First-principles data

formula	symmetry	case	observed	theory	cell volume per atom [Å^3/atom]
K2VOF5	I4mm	-	-	r²SCAN	15.3
B1 barium telluride	-	-2% (110) biaxial strain	unstrained BaTe (Fm-3m): volume = 42.62 Å³/atom (diffraction)	LDA	39.6
cubic LuCoSb	F-43m	-	-	r²SCAN	20.4
orthorhombic Zn3F7	Cmmm	-	-	GGA-PBEsol	13.7
fluorite-type cobalt disilicide	Fm-3m	5 GPa	CoSi2 (Fm-3m) at ambient pressure: volume = 12.87 Å³/atom (diffraction)	r²SCAN	12.2
orthorhombic Na3AuTe2	Ibam	-	-	r2SCAN+rVV10	30.7
orthorhombic RbKSe	Pnma	-	-	r2SCAN+rVV10	35.1
rhombohedral Ra2LaTaO6	R3	-	-	r2SCANh	17.6
trigonal P2O3S2	P321	-	P2O3S2 (I-4c2): volume = 20.20 Å³/atom (diffraction)	r2SCAN+rVV10	19.7
cubic MgPb2TeO6	Fm-3m	+0.75% (001) biaxial strain	unstrained MgPb2TeO6 (Fm-3m): volume = 12.72 Å³/atom (diffraction)	PET-OMAD-S (machine-learned potential)	13.1
rhombohedral ScInN2	R-3m	-	-	vdW-DF2	13.2
hexagonal SrHg3	P63/mmc	-	-	r²SCAN	27.2
orthorhombic cadmium metaphosphate	Pbca	-	volume = 12.86 Å³/atom (diffraction)	r2SCAN+rVV10	12.7
orthorhombic CsCuNpS3	Cmcm	-	volume = 25.55 Å³/atom (100 K, diffraction)	r²SCAN	26.6
rhombohedral KAgY2S4	R-3m	-	-	r²SCAN	23.6
Cs3PdF5	P4/mmm	-	-	r2SCAN+rVV10	24.5